FeCo2Zn in P4/mmm
functional: r2SCAN with spin–orbit coupling
orbital contribution to the Co magnetic moment with spins oriented along the c axis: 0.055 Bohr magnetons
orbital moment of Co for a-axis magnetisation: 0.066 Bohr magnetons

RbTi2Br6 in C2/m
functional: r2SCAN with spin–orbit coupling
orbital magnetic moment of titanium with spins along [3 0 −4]: -0.017 Bohr magnetons
Ti orbital magnetic moment (spin quantization axis along b): -0.019 Bohr magnetons

β-Si3N4, As_{Si}, in the growth limit that most favours this defect
functional: r2SCAN with HSE06 band edges
remark: further charges may be stable
formation energy E_f of the defect with charge +1 for a Fermi level at the top of the valence band: 1.22 eV
formation energy E_f of the defect with charge 0 for a Fermi level at the top of the valence band: 4.78 eV
formation energy E_f of the defect with charge -1 for a Fermi level at the top of the valence band: 7.42 eV
formation energy E_f of the defect with charge -2 for a Fermi level at the top of the valence band: 12.43 eV
formation energy E_f of the defect with charge -3 for a Fermi level at the top of the valence band: 17.32 eV

FeAu8 in I4/mmm
functional: DFT (r2SCAN)
main component V_zz of the EFG tensor at Fe: -2.21 ×10²¹ V/m²
asymmetry parameter of the electric field gradient at Fe: 0.33

Li4MoO5 in I4
functional: r2SCAN+U
atomic volume: 9 Å3/atom
observed: Li4MoO5 (P-1): volume 8.91 Å³/atom (diffraction)

BiPtO3 in P21/m
functional: DFT (r2SCAN)
bulk modulus under hydrostatic loading: 148 GPa

DyAlO3 in Pnma
functional: hybrid DFT (HSE06)
remark: 4f levels left out
calculated band gap: 7.5 eV

Eu2PdH4 in Pnma
functional: DFT (r2SCAN)
rms vibrational amplitude of H in the a direction at 298 K: 0.201 Å
square root of the b-axis mean-square displacement of H at 298 K: 0.191 Å
rms thermal displacement of H atoms parallel to c at 298 K: 0.198 Å

Mn2Fe3Al3 in Immm
functional: DFT (r2SCAN)
average second-order on-site IFC of Mn atoms: 144 N/m
average second-order on-site IFC of Fe atoms: 136 N/m
average second-order on-site IFC of Al atoms: 144 N/m

LaAl2 in P42/mmc
functional: DFT (r2SCAN)
bulk modulus K: 66 GPa
observed: LaAl2 (Fd-3m): bulk modulus 69 GPa

Sc12HfAl3 in P4/mmm
functional: DFT (r2SCAN)
m(Hf): 0.20 Bohr magnetons

rutile SnO2 in P42/mnm, Pt_{Sn}, in the growth limit that most favours this defect
functional: r2SCAN with HSE06 band edges
formation energy E_f of the defect with charge +2 for a Fermi level at the top of the valence band: -0.97 eV
formation energy E_f of the defect with charge +1 for a Fermi level at the top of the valence band: -0.70 eV
formation energy E_f of the defect with charge 0 for a Fermi level at the top of the valence band: 0.52 eV

Li2O2 in R3m
functional: DFT (r2SCAN)
electron effective mass in the ab plane: 2.5 mₑ
m_e*[001]: 0.39 mₑ

KNb4O6 in P4/mmm
functional: DFT (r2SCAN)
calculated band gap: 0.0 eV

Li2Sr3Sc2O5S2 in I4/mmm
functional: DFT (r2SCAN)
atomic volume: 16 Å3/atom

SrMnIrO6 in P312
functional: hybrid DFT (HSE06)
calculated direct band gap: 2.03 eV

InGaS2 in R3m, -1% biaxial strain in the (0001) plane
functional: SevenNet-l3i5+D3(BJ) (machine-learned potential)
atomic volume: 24 Å3/atom

single-layer MoSi2N4/Pt(111) interface
functional: r2SCAN+rVV10
work of separation without relaxation: 0.552 J/m^2
interface distance d: 3.11 Å
contact work function: 5.82 eV
sheet-induced vacuum level shift: -0.921 eV

ZnInGaTeSe3 (001) surface in P1, top layer half a plane of Te, then Se, from the bulk band edges
functional: r2SCAN+rVV10
surface electron affinity χ: 4.5 eV

Pt9Ga3B4 in P-62c, neutral Va_{Pt}, Wyckoff 12i, x = 0.18, y = 0.73, z = 0.02, platinum-rich growth
functional: DFT (r2SCAN)
formation energy without structural relaxation: 1.97 eV
change in total magnetization: 0.0 Bohr magnetons

Li2Sn(OH)6·2H2O in P21/c
functional: r2SCAN and r2SCAN+rVV10
electronic dielectric constant: 2.56
ionic permittivity: 3.04
n: 1.60
optical anisotropy Δn: 0.027
electronic zero-frequency reflectivity R(0): 0.053
electronic polarizability volume: 13.3 Å³ per formula unit

suredaite (PbSnS3), (001) face
functional: r2SCAN+rVV10
surface energy γ: 0.3 J/m^2

Au3Cu2 (001) surface in Immm, 7.5 Å slab
functional: DFT (r2SCAN)
work function Φ: 4.8 eV

Sc4ZnGa in C2/m
functional: DFT (r2SCAN)
main component V_zz of the EFG tensor at Zn: -2.80 ×10²¹ V/m²
asymmetry parameter of the electric field gradient at Zn: 0.95
absolute value of the nuclear quadrupole coupling constant of zinc: 8.27 MHz
highest-frequency Zn NQR line: 2.21 MHz
main component V_zz of the EFG tensor at Ga: 2.72 ×10²¹ V/m²
asymmetry parameter of the electric field gradient at Ga: 0.26

ordered Ta0.75Nb0.25V2 in P3m1
functional: DFT (r2SCAN)
Bader volume averaged over Ta sites: 18.2 Å³
Bader volume averaged over Nb sites: 16.7 Å³
Bader volume averaged over V sites: 13.5 Å³

Au(111) in contact with CaWO4(112)
functional: r2SCAN+rVV10
remark: this method failed a lab check: a work of adhesion's change between two substrates
ideal work of separation: 0.49 J/m^2
adhesion energy W_ad (capped at twice the metal's surface energy): 0.49 J/m^2
Young's contact angle: 127 degrees

MgYAuGa in F-43m, +2% [110] uniaxial strain
functional: hybrid DFT (HSE06)
remark: without LO-TO splitting
ω_max(Γ): 215 1/cm

InCrVCl6 in P312
functional: r2SCAN+U+rVV10
main component V_zz of the EFG tensor at In: -3.27 ×10²¹ V/m²
asymmetry parameter of the electric field gradient at In: 0.00
absolute value of the nuclear quadrupole coupling constant of indium: 61.0 MHz
highest-frequency In NQR line: 10.2 MHz
main component V_zz of the EFG tensor at Cr: 0.27 ×10²¹ V/m²
asymmetry parameter of the electric field gradient at Cr: 0.00

Li2Al2Si4O11(OH)2·H2O in P1
functional: DFT (r2SCAN)
45 component of the elastic stiffness tensor in Voigt notation: -1.6 GPa
46 component of the elastic stiffness tensor in Voigt notation: -1.2 GPa
56 component of the elastic stiffness tensor in Voigt notation: 6.8 GPa

ZrTiSn in P4/nmm
functional: DFT (PBEsol)
calculated band gap: 0.0 eV

Ba3Pt7Ag2 in R-3m
functional: DFT (r2SCAN)
remark: metallic, and in good metals electrons carry most of the heat
B/G ratio: 2.82
longitudinal sound velocity: 3.62 km/s
transverse sound velocity: 1.78 km/s
average elastic wave velocity v_m: 2.00 km/s
Debye temperature: 216 K
minimum lattice thermal conductivity: 0.53 W m⁻¹ K⁻¹

SrAu2GaSn in I-4m2
functional: DFT (r2SCAN)
(ρλ)_max (worst transport axis): 21.6 ×10⁻¹⁶ Ω m²